Computed values

Ta$_{2}$RhPd (I4/mmm) by r²SCAN => principal component of the electric field gradient at the tantalum site 0.38 ×10²¹ V/m², quadrupole asymmetry parameter for tantalum 0.00, magnitude of e²qQ/h at the Ta site 29.2 MHz, highest ν$_{NQR}$(Ta) 6.27 MHz, principal component of the electric field gradient at the rhodium site -2.19 ×10²¹ V/m², quadrupole asymmetry parameter for rhodium 0.00
C$_{10}$H$_{6}$Cl$_{2}$N$_{2}$S$_{2}$ (P$\bar{1}$) by r2SCAN+rVV10 => formation enthalpy -0.03 eV/atom
CrB6H16 (P-1) by r2SCAN+rVV10 => average volume per atom 8.1 A^3/atom; vs experiment: volume = 8.69 Å³/atom (193 K, diffraction)
Hf$_{6}$N$_{2}$O (P$\bar{3}$1m), on the lattice of Ti6N2O by WC => near-Fermi-level density of states (DOS, window half-width ≈ 0.2 eV) 0.642 states/eV per atom
Sc$_{2}$ZrRu$_{5}$B$_{2}$ (P4/mbm) by r²SCAN => unscreened free-carrier plasma energy ħω_p 3.62 eV, lowest principal unscreened plasma frequency 2.57 eV, lowest plasmon energy 13.61 eV, solar absorptance of an opaque sample 42 %, luminous transmittance of a 10 nm thick film 27 %, hyperbolic spectral bandwidth Δ(ħω) 0.00 eV
WNi$_{2}$ (P6/mmm) by LDA => formation enthalpy -0.09 eV/atom
KCrGeSe$_{3}$ (P2$_{1}$/m) by r2SCAN+rVV10 shifted to the HSE06 gap => 589 nm refractive index for polarization 17° off the c-axis 2.90, real part of the refractive index at 589 nm with the electric field 37° off the a axis 3.30, index of refraction for b-polarized light (589 nm) 4.43
CuNiTe$_{3}$ (Cmc2$_{1}$) by r²SCAN (remark: metallic, and in good metals electrons carry most of the heat) => bulk/shear modulus ratio 2.58, longitudinal elastic wave velocity (v$_{l}$) 3.58 km/s, sound velocity v$_{T}$ (shear mode) 1.81 km/s, average sound speed v$_{avg}$ 2.03 km/s, characteristic Debye temperature Θ 215 K, lower limit of lattice thermal conductivity 0.51 W/mK
non-crystalline 37Ta$_{2}$O$_{5}$·49.3TiO$_{2}$·13.7HfO$_{2}$ by r2SCAN+rVV10 (remark: a learned potential made the glass) => mean Born charge of Hf 5.41 e, mean Born charge of O -2.56 e, mean Born charge of Ta 6.36 e, mean Born charge of Ti 5.11 e
Nb$_{3}$Ru (Pm$\bar{3}$n) by r²SCAN => net magnetization 0.00 μB/atom
TaCo$_{3}$S$_{4}$ (P$\bar{4}$3m) by r²SCAN (remark: not the ground state) => near-Fermi-level density of states (DOS, window half-width ≈ 0.2 eV) 0.368 states/eV per atom, spin polarization near E$_{F}$ -100 %, largest local magnetic moment (spin contribution) 1.994 μ_B
Ba$_{2}$TaO$_{5}$ (Pnma) by r²SCAN => shear modulus μ 42.1 GPa, modulus of elasticity in tension 108 GPa, negative ratio of transverse to axial strain 0.28, D$_{calc}$ 6.94 g/cm^3, modulus of hydrostatic compression 82.6 GPa, universal anisotropy index A^U 0.09
C$_{6}$H$_{7}$ClO$_{4}$S (P2$_{1}$2$_{1}$2$_{1}$) by r2SCAN+rVV10 shifted to the HSE06 gap => long-wavelength refractive index 1.66, electronic contribution to the dielectric constant 2.75, n(589 nm) 1.68, static electronic birefringence 0.113, birefringence at 589 nm 0.128, Abbe number 48
AgBi$_{2}$Se$_{3}$Cl (P2$_{1}$/m) by HSE06 => calculated VBM–CBM gap 1.10 eV
TaWCo4B2 (Amm2) by r²SCAN => incompressibility 280 GPa
La3CuGeSe7 (P63) by r2SCAN+rVV10 => largest principal value of the r2SCAN BTE lattice thermal conductivity tensor at 300 K 2.03 W/mK
KTc$_{4}$O$_{8}$ (C2/m), double counting: following, bands: r2scan, kelvin: 600 by r2SCAN+DMFT at 600 K => magnetic-ion contribution to the states at the poorer edge of the DMFT gap (0 if there is no gap or a wide band sets it) 0.00 %
SrSc4Ni5 (P4/mmm) by r²SCAN => principal component of the electric field gradient at the strontium site -11.7 ×10²¹ V/m², quadrupole asymmetry parameter for strontium 0.00, magnitude of e²qQ/h at the Sr site 86.5 MHz, highest ν$_{NQR}$(Sr) 14.4 MHz
ScRuMoO6 (P21/c) by r²SCAN (remark: the magnetic order is undecided) => maximum magnetic moment on an individual atom 0.59 μ_B, magnetic polarization J 0.12 T, energy change from FM to the most stable non-FM ordering 0.0 meV per magnetic atom
La$_{2}$NiPt (P2$_{1}$/m) by r²SCAN => hyperbolic spectral bandwidth Δ(ħω) 0.00 eV, mean imaginary part of the interband dielectric function from 800 to 2500 nm 20
CsNpV2O8 (C2/m) by r²SCAN => average volume per atom 20.1 A^3/atom
CdSiO$_{3}$ (cadmium metasilicate) (R$\bar{3}$) by HSE06 => calculated lowest direct bandgap 4.334 eV; vs experiment: CdSiO3 (P21/c): band gap = 5.1 eV (powder, 10 K, synchrotron UV-VUV luminescence excitation edge)
chalcopyrite ZnSiAs2 (I-42d) by r2SCAN+rVV10 => calculated E$_{g}$ (direct) 1.35 eV; vs experiment: smallest direct gap = 2.12 eV (300 K, reflectance spectra)
YAu3Al7 (R-3c) by r²SCAN => CIELAB lightness L* 81, a* (CIELAB colour) 0.00, CIELAB b* 0.00, chroma (C*$_{ab}$) 0.00